Calculated properties

HSE06 hybrid DFT predicts that Na3Np2MoN6 [C2/m] has a calculated energy gap of 0.17 eV. r2SCAN+rVV10 predicts that C14H13N5OZn [P-1] has a calculated energy gap of 2.60 eV. r2SCAN meta-GGA predicts that Ba2Ga3Sn [Pmm2] has a calculated energy gap of 0.00 eV. HSE06 hybrid DFT predicts that Ba2SrSeO6 [Fm-3m] has a calculated energy gap of 4.57 eV. HISS+SOC predicts that MgTa2O6 [C2/m] has a calculated energy gap of 7.05 eV. As measured, MgTa2O6 (P42/mnm) has an optical gap of 4.28 eV (at an unstated temperature, from the absorption edge in transmission, on a single crystal). HSE06 hybrid DFT predicts that Fe7Pd [R-3m] has a calculated energy gap of 0.00 eV. HSEsol predicts that Cd3ZnSe4 [R3m] has a calculated energy gap of 1.50 eV. HSE06 hybrid DFT predicts that Ba2InPbP [P2_1/m] has a calculated energy gap of 0.18 eV.